Simulation summary

## orthorhombic GeS4Sr3 (Pmn21), hole carriers
HSE06 + SOC results
max. power factor/τ (T = 300 K): 7.6 ×10¹⁰ W/(m K² s)
max. power factor/τ (T = 600 K): 15 ×10¹⁰ W/(m K² s)
max. power factor/τ (T = 900 K): 22 ×10¹⁰ W/(m K² s)

## Cs3Rb2OsO6 (C2/m)
r²SCAN results
cell volume per atom: 20.5 Å^3/atom

## tetragonal H4LiTa (P4/mmm)
r²SCAN results
reflectance (λ = 450 nm): 39 %
reflectance (λ = 550 nm): 49 %
reflectance (λ = 633 nm): 49 %
reflectance (λ = 650 nm): 49 %

## cubic F6PbSr (Fm-3m), on the lattice of SrThF6
GGA-PBEsol results
wavenumber of the lowest-lying optical phonon at the Brillouin zone centre (negative if imaginary): 73.60 cm-1
average ε∞: 1.962
n∞ (orientational average): 1.401
optical birefringence (extraordinary minus ordinary): 0.000

## post-perovskite CaO3Pt
r²SCAN results
D_calc: 8.235 g/cc
nearest-neighbor distance averaged over all atoms: 2.080 angstrom
unit-cell edge length a: 3.142 angstrom
unit cell dimension b: 9.891 angstrom
c lattice constant: 7.350 angstrom
⟨d⟩ from the Pt site to its 6 NNs: 2.036 angstrom
measured: a = 3.126, b = 9.92, c = 7.351 Å (on the paper's own axes)

## monoclinic Al3Au2Ca2Mg (Cm)
r²SCAN results
5d-projected electron count per Au site in the occupied bands: 9.6
centroid of the occupied Au 5d PDOS (EF = 0): -5.58 eV
3p-projected electron count per Al site in the occupied bands: 2.8
centroid of the occupied Al 3p PDOS (EF = 0): -2.68 eV

## monoclinic Ga3LaZn3 (P21/m)
r²SCAN results
volume-specific absorption cross-section σ_abs/V of a small sphere in H₂O (400–700 nm): 10 μm²/μm³
volume-specific absorption cross-section σ_abs/V of a small sphere in H₂O (700–1350 nm): 3.4 μm²/μm³

## tetragonal Ba2HfO6Ti (P4mm), F at the O position, site 1b at 0.5 0.5 0.96
r2SCAN with HSE06 band edges results
remark: further charges may be stable
N_unpaired (q = +1): 0.00
N_unpaired (q = 0): 1

## trigonal Ba2SrTe3 (P-3m1)
r2SCAN+rVV10 results
rms displacement of Ba along c at 298 K: 0.111 angstrom
Ba RMS displacement ⊥ c at 298 K: 0.108 angstrom
rms displacement of Sr along c at 298 K: 0.111 angstrom
Sr RMS displacement ⊥ c at 298 K: 0.111 angstrom
rms displacement of Te along c at 298 K: 0.110 angstrom
Te RMS displacement ⊥ c at 298 K: 0.109 angstrom

## monoclinic C14H8Br2 (P21)
HSE results
calculated band gap: 3.61 eV

## monoclinic Al2GaN3 (Cm), Al vacancy, site 2a at 0.39 0 0.28, in the growth that favours it most
r2SCAN with HSE06 band edges results
midgap formation energy: 6.63 eV

## KAlSe2 (R-3m)
r²SCAN results
wavenumber of the lowest-lying optical phonon at the Brillouin zone centre (negative if imaginary): 103.5 cm-1
lattice thermal conductivity at 300 K, averaged over x, y and z: 3.196 W/m-K
κL (⊥ c, 300 K): 3.427 W/m-K
lattice contribution to the c-axis thermal conductivity at 300 K: 2.733 W/m-K
direction-averaged lattice contribution to the thermal conductivity at 300 K with every element isotopically pure: 3.246 W/m-K